Task: estimate the r²SCAN result for Mg3ZnO4 (space group P-43m).
Answer: shear modulus 48.3 GPa, Young's modulus E 129 GPa, Poisson's coefficient ν 0.34, crystallographic density Dx 3.55 g/cm³, bulk modulus (K) 131 GPa and AU 2.4

Q: What does r²SCAN give for rhombohedral Ba4ThO6 (space group R-3c)?
A: The shear modulus is 27 GPa and the Young's modulus E is 71 GPa.

Q: What does r²SCAN give for cubic Laves phase ScAl2?
A: The shear modulus is 79.0 GPa, the Young's modulus E is 186 GPa, the Poisson's coefficient ν is 0.17, the crystallographic density Dx is 3.05 g/cm³, the bulk modulus (K) is 95.2 GPa and the AU is 0.02.
Measurements on it find a density of 3.017 g/cm³ (X-ray density).

Q: What does r²SCAN give for orthorhombic Lu2Ni3B6 (space group Cmmm)?
A: The shear modulus is 151 GPa, the Young's modulus E is 364 GPa, the Poisson's coefficient ν is 0.20, the crystallographic density Dx is 8.87 g/cm³, the bulk modulus (K) is 204 GPa and the AU is 0.05.

Task: estimate the r²SCAN+rVV10 result for monoclinic Ga2TeSe2 (space group Cc).
Answer: shear modulus 24 GPa and Young's modulus E 59 GPa

Task: estimate the r²SCAN result for tetragonal BaCaF4 (space group P4/mmm).
Answer: shear modulus 30.5 GPa, Young's modulus E 80.2 GPa, Poisson's coefficient ν 0.31, crystallographic density Dx 4.25 g/cm³, bulk modulus (K) 70.9 GPa and AU 0.27

Task: estimate the r²SCAN result for monoclinic PbAl2Si2O8 (space group C2/c).
Answer: shear modulus 28.4 GPa, Young's modulus E 75.6 GPa, Poisson's coefficient ν 0.33, crystallographic density Dx 4.12 g/cm³, bulk modulus (K) 72.7 GPa and AU 1.9
As measured, it has a bulk modulus of 76.4 GPa (monoclinic feldspar, single crystal, 300 K, single-crystal XRD in diamond-anvil cell). As measured, PbAl2Si2O8 (triclinic lead feldspar) has a density of 4.093 g/cm³.

Q: What does r²SCAN give for trigonal SrMgCu2Si2 (space group P-3m1)?
A: The shear modulus is 51.6 GPa, the Young's modulus E is 126 GPa, the Poisson's coefficient ν is 0.22, the crystallographic density Dx is 4.48 g/cm³, the bulk modulus (K) is 74.5 GPa and the AU is 0.53.

Task: estimate the r²SCAN result for LaY2AlN (space group P4/mmm).
Answer: shear modulus 58.6 GPa, Young's modulus E 142 GPa, Poisson's coefficient ν 0.22, crystallographic density Dx 5.08 g/cm³, bulk modulus (K) 83.5 GPa and AU 0.15

Task: estimate the r²SCAN result for orthorhombic Ba3Sr2Pd (space group Immm).
Answer: shear modulus 6.8 GPa, Young's modulus E 17.2 GPa, Poisson's coefficient ν 0.27, crystallographic density Dx 3.58 g/cm³, bulk modulus (K) 12.3 GPa and AU 1.2

Q: What does r²SCAN+rVV10 give for In2Se3 (space group C2)?
A: The shear modulus is 16 GPa and the Young's modulus E is 40 GPa.

Q: What does r²SCAN give for rhombohedral Y3Ni8Ir (space group R-3m)?
A: The shear modulus is 61.0 GPa, the Young's modulus E is 162 GPa, the Poisson's coefficient ν is 0.32, the crystallographic density Dx is 8.86 g/cm³, the bulk modulus (K) is 154 GPa and the AU is 0.25.